First-principles data

r2SCAN+rVV10 gives 40P2O5-20Al2O3-35Na2O-5K2O glass (mol%) (remark: a learned potential made the glass) a minimum thermal conductivity κ_min at 300 K from the Cahill model of 0.93 W m⁻¹ K⁻¹, a high-temperature k_min from the Cahill model of 1.0 W m⁻¹ K⁻¹, a longitudinal sound velocity vl of 4.97 km s⁻¹ and a shear sound velocity of 2.72 km s⁻¹.
r²SCAN gives Ti3Sn [Cmcm] a V/N of 18.1 Å³ per atom.
BEEF-vdW predicts that monoclinic TaNb5C3Se6 [Cm, monoclinic] has a heat of formation of -0.80 eV/atom.
PBE0 predicts that rhombohedral SrS [R3m, rhombohedral] has a V/N of 27.6 Å³ per atom. Experiment gives SrS (Fm-3m) a volume of 27.27 Å³/atom (diffraction).
r2SCAN with HSE06 band edges gives Y vacancy in Y4Al2O9 [P21/c] (site 4e at 0.34 0.13 0.94) (remark: further charges may be stable) a ZPL of the conduction-band-to-defect transition (initial charge state -2) of 3.87 eV, a relaxation energy for electron capture in charge state -2 of 1.35 eV, an average phonon energy for electron capture in charge state -2 of 47 meV, a HR factor S, lower limit (e⁻ capture, charge state -2) of 28.5, a classical electron capture barrier for charge state -2 of 1.18 eV and a luminescence band maximum for radiative capture of an electron by the defect with charge -2 of 2.53 eV.
SevenNet-l3i5 (machine-learned potential) predicts that orthorhombic Ba4SO3 [Cmce, orthorhombic] has an isotropic aggregate VS of 1.989 km s⁻¹ and a Debye temperature from elastic wave velocities of 227.5 K.
r²SCAN predicts that tetragonal LaYCu2As4 [P4mm, tetragonal] has a density of states at the Fermi level of 0.21 per eV per atom.
HSE06 gives monoclinic Zr4Te5Se [C2/m, monoclinic] a theoretical band gap of 0.00 eV.
r²SCAN gives rhombohedral Ba2Pd6BiAs [R-3m, rhombohedral] a reflectance at a wavelength of 450 nm of 45 %, a reflectance at a wavelength of 550 nm of 51 %, a reflectance at a wavelength of 633 nm of 50 % and a reflectance at a wavelength of 650 nm of 49 %.
PBEsol predicts that cubic Zr3InN [Pm-3m, cubic] (-1% axial strain in the [001] direction) has a V/N of 17.8 Å³ per atom.
r²SCAN gives monoclinic BiRuO4 [C2/c, monoclinic] a 2p-projected electron count per O site in the occupied bands of 4.9 and a normalized first moment of the occupied O 2p projected density of states about the VBM of -3.67 eV.
r2SCAN+SOC gives holes in triclinic BaCdP2O7 [P-1, triclinic] (remark: The holes are so heavy that they may hop rather than move in bands, which the calculation assumes) a Seebeck coefficient S at T = 900 K and doping concentration 1e+18 cm⁻³ of 837 μV/K, a Seebeck coefficient S at T = 900 K and doping concentration 1e+19 cm⁻³ of 639 μV/K, a Seebeck coefficient S at T = 900 K and doping concentration 1e+20 cm⁻³ of 441 μV/K and a Seebeck coefficient S at T = 900 K and doping concentration 1e+21 cm⁻³ of 243 μV/K.
r²SCAN predicts that Al in dilute solid solution in hexagonal close-packed Re (remark: it replaces Re) has an impurity solution energy relative to its pure element of -0.17 eV, a solution energy E_sol at solute saturation of 0.75 eV, a volume change of -0.1 Å³ per solute atom and a maximum binding energy between the solute and a neighbouring vacancy of 0.18 eV.
HSE06 gives the (10-10) surface of Pd3AgCu2 [P-3m1] (9.4 Å film) (remark: doubtful: it includes the strain energy of another functional's geometry) a specific surface energy of 1.37 J/m2.
r²SCAN predicts that orthorhombic ZnMnScS4 [Imma, orthorhombic] (at 600 kelvin) (remark: metallic, and in good metals electrons carry most of the heat; the lattice part leaves out scattering by electrons, so may be too high) has a κL along a of 2.9 W m⁻¹ K⁻¹, a phonon thermal conductivity along b of 2.6 W m⁻¹ K⁻¹ and a c-axis lattice thermal conductivity of 2.6 W m⁻¹ K⁻¹.
r²SCAN predicts that Sc2Ag2In [P4/mbm] (remark: metallic, and in good metals electrons carry most of the heat) has a Pugh ratio (K/G) of 2.24, a compressional wave velocity of 4.48 km s⁻¹, a transverse elastic wave velocity vt of 2.37 km s⁻¹, a mean sound speed of 2.64 km s⁻¹, a Debye characteristic temperature of 287 K and a minimum lattice thermal conductivity of 0.68 W m⁻¹ K⁻¹.
r²SCAN predicts that SrNbO3 [P4/mbm] has a Sr 4d partial density of states at the Fermi level per eV per Sr atom of 0.048, a Nb 4d partial density of states at the Fermi level per eV per Nb atom of 1.02 and an O 2p partial density of states at the Fermi level per eV per O atom of 0.057.
r2SCAN+rVV10 gives monoclinic C2HO2Br3 [C2/c, monoclinic] an average QTAIM atomic volume of C of 6.1 Å³, an average QTAIM atomic volume of H of 1.4 Å³, an average QTAIM atomic volume of O of 16.2 Å³ and an average QTAIM atomic volume of Br of 34.3 Å³.
LDA predicts that cubic Rh3Al [Pm-3m, cubic] has an electronic DOS in a window of about ±0.2 eV centered on the Fermi energy of 0.936 states/eV per atom and a mean Fermi velocity ⟨vF⟩ of 3.324 10⁵ m/s.
HSE06 gives cubic pyrochlore Sc2Ge2O7 a theoretical band gap of 5.60 eV.
r²SCAN gives La2Ni4GaSi [P-3m1] a mean Bader effective charge QB of La of 1.44 e, a mean Bader effective charge QB of Ni of -0.61 e, a mean Bader effective charge QB of Ga of -0.14 e and a mean Bader effective charge QB of Si of -0.30 e.
r2SCAN+rVV10 gives Hf0.7Lu0.3O0.74N0.74 glass (remark: a learned potential made the glass) an average Born effective charge of Hf of 4.72 e, an average Born effective charge of Lu of 3.73 e, an average Born effective charge of N of -3.29 e and an average Born effective charge of O of -2.70 e.
r²SCAN predicts that a (010)-oriented orthorhombic Ti3NiIr2GaAl2 surface [Amm2, orthorhombic] (half a layer of Al termination above Ir) has a work function Φ of 4.42 eV.
r²SCAN predicts that tetragonal CaPdN [P42/mmc, tetragonal] has a heat of formation of -0.63 eV/atom.
r²SCAN gives monoclinic Sc6C2O3N [C2/m, monoclinic] an imaginary part of the interband dielectric function at 3 eV of 6.2 and an imaginary part of the interband dielectric function at 5 eV of 6.1.
r2SCAN+rVV10 gives monoclinic C14H18CuIN4S2 [C2/c, monoclinic] an average electron effective mass of 17.00 m_e.
r²SCAN gives Sc2In3Al [Cmmm] an absorption cross section per unit volume of a small sphere in water from 400 to 700 nm of 14 μm²/μm³ and an absorption cross section per unit volume of a small sphere in water from 700 to 1350 nm of 4.9 μm²/μm³.
r²SCAN predicts that orthorhombic BiSc2TaO8 [Cmmm, orthorhombic] has a hole effective mass along the b axis of 1.9 m_e, a hole eff. mass (a direction) of 1.9 m_e and a mh* (∥ c) of 2.1 m_e.
r²SCAN predicts that hexagonal V2InN [P63/mmc, hexagonal] (lattice fixed to that of Ti2InN) has an electronic DOS in a window of about ±0.2 eV centered on the Fermi energy of 0.911 states/eV per atom.
r2SCAN+U predicts that triclinic AgCo2F6 [P-1, triclinic] has a density-of-states mass of conduction electrons of 6.9 m_e, an effective density of states in the conduction band at 300 K of 4.5e+20 cm⁻³, a gap to the next-higher conduction band in the same spin channel of 3.37 eV, an effective mass of a hole (m*h) of 7.1 m_e, a mdh* of 12 m_e and a hole effective density of states (Nv) at 300 K of 1.1e+21 cm⁻³.
r2SCANh gives cubic ZrOSe [P213, cubic] a theoretical smallest direct band-gap energy Eg,dir of 3.62 eV, a theoretical band gap in the presence of spin-orbit coupling of 2.84 eV, a density ρ of 6.23 g/cc and an energy relative to competing phases of 37 meV per atom.
r²SCAN predicts that Ba2CaSbO6 [R-3] has a relative change in magnetic moment per unit volumetric strain, (dM/M)/(dV/V) of 0.27.